Formula & Space group & System & Method & Volume [Å³ per atom] & measured \\
\hline
YSbO$_2$S & No. 11 & - & r2SCAN & 18 & - \\
EuGd$_4$N$_5$ & No. 139 & - & r2SCAN & 15 & - \\
SmAsSe & No. 129 & (001)-plane biaxial strain: -2.4% & PBEsol & 22 & - \\
Y$_2$TeO$_6$ & No. 19 & - & r2SCAN & 13 & volume 13.08 Å³/atom (293 K, diffraction) \\
Pb$_3$TiO$_5$ & No. 62 & - & r2SCAN & 18 & - \\
SrCaGe & No. 62 & - & r2SCAN & 30 & volume 30.77 Å³/atom (diffraction) \\
Mn$_2$ZrSe$_4$ & No. 91 & - & r2SCAN & 24 & - \\
Sc$_2$TiIn & No. 123 & - & PET-OMat-S (machine-learned potential) & 22 & - \\